First-principles data

formula	space group	theory	result	experiment
rock-salt MgSe	Fm-3m	PBE	hole effective mass (harmonic mean over directions) 0.356 m_e	-
Ga3InB2N6	P3m1	rev-vdW-DF2	ρ 5.334 g/cm^3; average nearest-neighbor distance 1.857 Å; unit cell dimension a 2.877 Å; c 18.66 Å; average nearest-neighbor distance at the 4-coordinate In site 2.446 Å	-
KNaSe2S	P21	an optimally tuned hybrid with spin-orbit coupling	calculated band gap 2.36 eV	-
ordered ZnSe0.5S0.5	P-4m2	PET-OMat-S+D3(BJ) (machine-learned potential)	V/N 21.0 Å3/atom	-
Sr3Ge2N2	P21/m	r2SCAN+rVV10	V/N 22.0 Å3/atom	volume = 22.34 Å³/atom (diffraction)
AlH3 (aluminum hydride)	R-3c	PBEsol	c 11.74 Å; ρ 1.581 g/cm^3; average nearest-neighbor distance 1.722 Å; minimum first-shell distance around Al 1.722 Å; distance from aluminum to the furthest atom in its first coordination sphere 1.722 Å	a = 4.449, c = 11.804 Å (powder), density = 1.48 g/cm³
PbMnF6	R-3	r2SCAN+U	V/N 15.4 Å3/atom	-
InP with 10^15.4 magnesium dopant atoms per cubic centimetre, synthesized at 850 °C with the anion share set to 0.7	-	VASP (PBEsol with hybrid band edges)	log₁₀(p/cm⁻³) 15.30; log₁₀ of the concentration of compensating charges in cm⁻³ 14.73; dopant supersaturation -0.917 eV	-